Values from experiment

composition, source, unit cell volume [Å³]
"UPS (P4/nmm, 6 atoms per cell, diffraction)", experimental, 116
"TmIO (P4/nmm, Z = 2, diffraction)", experimental, 139
"Ca3Pd (Pnma, 16 atoms per cell, cell quoted from ICSD 619504)", experimental, 512
"CuC3N7H2 (P21/c, 52 atoms per cell, 296 K, diffraction)", experimental, 545
"K2NaH5C6O7 (P-1, Z = 2, 300 K, diffraction)", experimental, 473
"NH4IO4 (tetragonal, I41/a, Z = 4)", experimental, 454
"BiOF (zavaritskite, P4/nmm, 6 atoms per cell)", experimental, 88
"Sc2VIr5B2 (P4/mbm, 20 atoms per cell, X-ray diffraction)", experimental, 269
"Li3Pd (Fm-3m, Z = 4, diffraction)", experimental, 237
"TaC (Fm-3m, 8 atoms per cell, X-ray diffraction)", experimental, 89
"Cu2NiSn (Fm-3m, Z = 4, diffraction)", experimental, 212
"Ba4LiTa3O12 (P63mc, Z = 2, diffraction)", experimental, 556